Ge incorporated on the B sublattice (Ge_B) in K4B10O15(OH)4 (space group No. 15) (Wyckoff position 8f (0.04, 0.34, 0.83), at the chemical potential limit most favorable to the defect) was studied in r²SCAN with HSE06 band edges, where its E_f(q = 0, E_F = E_VBM) equals 2.91 eV and its E_f(q = -1, E_F = E_VBM) equals 6.97 eV.

InSbSSe2 (space group No. 156) ([11-20]–[1-100] shear strain: +1.5%) was studied in r²SCAN+D3(BJ), where its energy difference ΔE with respect to the unstrained lattice equals 0.369 meV atom⁻¹ and its τ equals 0.305 GPa.

Within HISS+SOC, the (110) surface of tantalum nitride (TaN) (space group No. 109) (d_slab = 9.2 Å) (remark: doubtful: it includes the strain energy of another functional's geometry) is found to have a specific surface energy of 3.5 J/m².

Ca3InN (space group No. 221) was studied in r²SCAN, where its formation energy from the elements equals -0.8 eV/atom.

CsRbHg2Cl6 (space group C2/c) was studied in r²SCAN+rVV10, where its minimum Hg–Cl interatomic distance equals 2.47 Å, its minimum Rb–Cl interatomic distance equals 3.35 Å and its minimum Cs–Cl interatomic distance equals 3.40 Å.

Within SevenNet-l3i5 (machine-learned potential), TiCo3Al5 (space group No. 44) (remark: doubtful: it relaxed to a cell whose proportions differ from the given one's by over 8%) is found to have a formation energy from the elements of -0.3 eV/atom.

Within HSE, Co2ZnSn (space group No. 225) (remark: doubtful) is found to have a K_0 of 61 GPa.

RbAmPS4 (space group No. 11) was studied in r²SCAN+rVV10, where its electron band mass equals 0.74 m₀.

Within r²SCAN, ErAu on AlN(10-10) is found to have a specific interface energy γ_i of 1.61 J/m².

V4Mo2O13 (space group No. 1) was studied in r²SCAN+U and HSE06, where its maximum thickness-shear electromechanical coupling coefficient k² equals 4.8 %, its maximum effective transverse piezoelectric stress constant of a clamped thin film equals 0.48 C m⁻² and its maximum harvesting FOM (e_31,f)²/(ε_0ε_r) equals 2.2 GPa.

Within r²SCAN+U, RaCuFeF7 (space group C2) is found to have a valence-band separation E_v1 − E_v2 within the VBM spin channel of 0.00 eV.

TiRuPt (space group No. 8) was studied in r²SCAN, where its bare Drude plasma energy equals 4.11 eV, its minimum principal-axis bare plasma energy ħω_p,min equals 3.19 eV, its lowest bulk plasmon energy equals 12.12 eV, its solar absorptance of an opaque sample equals 38 %, its daylight transmission at 10 nm thickness equals 10 % and its energy width ΔE of the hyperbolic window equals 0.00 eV.

Within r²SCAN+rVV10, Re2O3Cl7 (space group No. 14) is found to have an average Bader charge of Re of 2.49 e, an average Bader charge of O of -0.71 e and an average Bader charge of Cl of -0.41 e.

S incorporated on the Cl sublattice (S_Cl) in HfTe8Cl6 (space group No. 2) was studied in the study of a defect (r²SCAN+rVV10, against HSE06's band edges, with one trapped carrier's self-interaction removed), where its ΔE_f of the defect at midgap under optimal growth conditions for its formation equals 0.67 eV.

Mg2Te3O (space group P21) was studied in r²SCAN+D4, where its calculated minimum vertical band gap equals 1.572 eV.

Cu4Hg2PbGeS6Se2 (space group No. 8) was studied in HSE12s, where its calculated E_g equals 0.4 eV.

Cu2SiSe3 (space group No. 9) was studied in ensemble Monte Carlo (on r²SCAN's valleys corrected by HSE06), where its drop in electron drift velocity from its peak to its value at twice the peak field equals 27 %, its peak electron drift velocity equals 1.54 10⁷ cm/s, its field strength at which the electron drift velocity rises to 90% of its maximum equals 7.9 kV/cm, its Monte Carlo electron mobility along the field equals 2600 cm² V⁻¹ s⁻¹, its mean electron energy ⟨E⟩ (F = 20 kV/cm) equals 0.230 eV and its transient electron drift velocity averaged over the initial 50 nm at 20 kV/cm equals 1.68 10⁷ cm/s.

zinc-blende mercury(II) oxide was studied in r²SCAN+rVV10, where its volume equals 18 Å³/atom. Experimentally, HgO (Imm2) has a volume of 16.13 Å³/atom (diffraction).

Sr2Ga6O11 (space group No. 58) was studied in PBE0, where its static dielectric constant equals 14.

Ba2PdAu6Si (space group R-3m) was studied in r²SCAN, where its average Bader volume of Ba equals 27.6 Å³, its average Bader volume of Pd equals 20.1 Å³, its average Bader volume of Au equals 26.0 Å³ and its average Bader volume of Si equals 9.9 Å³.

Within r²SCAN+rVV10 with HSE06 band edges, a gold(111) [Fm-3m] contact on lithium niobate (11-20) [R3c] (remark: this method failed a lab check: a barrier's change between two metals on one substrate) is found to have a barrier height Φ_Bn of 1.20 eV and a barrier height Φ_Bp of 3.84 eV.

Cs3RbMn2Br8 (space group No. 164) was studied in r²SCAN+U+rVV10, where its net magnetization equals 0.0 Bohr magnetons per atom.

NaCuSbTe3 (space group No. 11) was studied in r²SCAN+rVV10, where its average Bader volume of Na equals 10.4 Å³, its average Bader volume of Cu equals 14.9 Å³, its average Bader volume of Sb equals 23.5 Å³ and its average Bader volume of Te equals 41.2 Å³.

ordered Ba0.25Sr0.75O (space group No. 221) (biaxial ε_∥ = +2%, (001) plane) was studied in HISS, where its softest optical mode frequency at q = 0 (negative if unstable) equals 81.36 cm⁻¹.